Simulation summary

Q: What does DFT (r2SCAN) give for GaAl4As4Sb (space group Imm2)?
A: The atomic volume is 24 Å³ per atom.

Q: What does r2SCAN+U give for barium iron niobate (Ba2FeNbO6) (space group Fm-3m)?
A: The atomic volume is 13 Å³ per atom.

Task: estimate the DFT (r2SCAN) result for Bi2O3 (space group C2/c).
Answer: atomic volume 17 Å³ per atom
When Bi2O3 (P-421c) is measured, the volume is 16.91 Å³/atom (diffraction).

Task: estimate the r2SCAN+rVV10 result for KScGeS4 (space group P21/m).
Answer: atomic volume 24 Å³ per atom

Task: estimate the Stillinger-Weber (force field) result for ordered CdS0.6Te0.4 (space group C2).
Answer: atomic volume 28 Å³ per atom

Q: What does PBEsol+U give for silver copper gallium oxide (AgCuGa2O4) (space group P-6m2) (pressurized to 3 GPa)?
A: The atomic volume is 11 Å³ per atom.

Q: What does r2SCAN+U give for Cu2O3 (space group R-3c)?
A: The atomic volume is 9 Å³ per atom.

Q: What does r2SCAN+rVV10 give for TlBi (space group P-3m1)?
A: The atomic volume is 33 Å³ per atom.

Task: estimate the BEEF-vdW result for MgRbAsBrCl5 (space group P1).
Answer: atomic volume 32 Å³ per atom

Task: estimate the DFT (r2SCAN) result for magnesium hafnium nitride (MgHf3N) (space group Cmcm).
Answer: atomic volume 18 Å³ per atom

Task: estimate the r2SCAN+D3(BJ)-ATM result for Hf5C4N (space group Immm).
Answer: atomic volume 12 Å³ per atom

Task: estimate the DFT (r2SCAN) result for intermetallic Sc2NbCo2 (space group Immm).
Answer: atomic volume 17 Å³ per atom

Task: estimate the r2SCAN+rVV10 result for C10H10ClNO4 (space group P21/m).
Answer: atomic volume 10 Å³ per atom

Q: What does MACE-MPA-0 (machine-learned potential) give for NaGeO (space group I4/mmm)?
A: The atomic volume is 20 Å³ per atom.

Q: What does HSEsol give for Sn4PbGeSi2 (space group Cm) (+3% biaxial strain in the (001) plane)?
A: The atomic volume is 30 Å³ per atom.

Q: What does DFT (r2SCAN) give for CaBi2S4 (space group C2/m)?
A: The atomic volume is 29 Å³ per atom.

Task: estimate the SevenNet-0 (machine-learned potential) result for zirconium titanium oxide (ZrTi5O3) (space group P31m).
Answer: atomic volume 13 Å³ per atom

Q: What does DFT (r2SCAN) give for titanium molybdenum boride (Ti2MoB2) (space group P4/mbm)?
A: The atomic volume is 11 Å³ per atom.

Q: What does TM give for Al6PAs3Sb2 (space group P-4m2)?
A: The atomic volume is 24 Å³ per atom.

Q: What does DFT (r2SCAN) give for ZnMgGeSe4 (space group I-4)?
A: The atomic volume is 26 Å³ per atom.

Task: estimate the DFT (r2SCAN) result for intermetallic Sr6Mg23Bi (space group Fm-3m).
Answer: atomic volume 28 Å³ per atom

Q: What does SevenNet-l3i5+D3(BJ) (machine-learned potential) give for potassium oxopentachloromolybdate(V) (K2MoOCl5) (space group I4mm) (-1% uniaxial deformation along [100])?
A: The atomic volume is 26 Å³ per atom.
Measurements on unstrained K2MoOCl5 (Pnma) find a volume of 25.21 Å³/atom (diffraction).

Task: estimate the DFT (r2SCAN) result for intermetallic Mn2CoPt9 (space group P4/mmm).
Answer: atomic volume 15 Å³ per atom

Task: estimate the DFT (r2SCAN) result for CuMgAuO4 (space group Imma).
Answer: atomic volume 13 Å³ per atom

Q: What does DFT (r2SCAN) give for chromium manganese gallium carbide (CrMnGaC) (space group R3m)?
A: The atomic volume is 11 Å³ per atom.

Q: What does DFT (PBEsol) give for Fe2CoAl2Ga2 (space group Fmmm)?
A: The atomic volume is 13 Å³ per atom.

Task: estimate the DFT (PBEsol) result for Si3C (space group C2/m).
Answer: atomic volume 15 Å³ per atom

Q: What does MACE-MPA-0 (machine-learned potential) give for Sr2Zn3O5 (space group Immm)?
A: The atomic volume is 13 Å³ per atom.

Task: estimate the DFT (r2SCAN) result for TiFe2Ga (space group Fm-3m) (+0.75% biaxial strain in the (001) plane) (remark: doubtful).
Answer: atomic volume 13 Å³ per atom
In the lab, unstrained TiFe2Ga (Fm-3m) shows a volume of 12.54 Å³/atom (diffraction).

Q: What does DFT-LDA give for intermetallic Ca4Ru (space group Pm-3m)?
A: The atomic volume is 31 Å³ per atom.

Task: estimate the r2SCAN+U result for RaMnS2O8 (space group C2/m).
Answer: atomic volume 15 Å³ per atom

Q: What does DFT (PBEsol) give for Ru2LaSiAs (space group I4mm) (ε_biax = +1% in the (001) plane)?
A: The atomic volume is 18 Å³ per atom.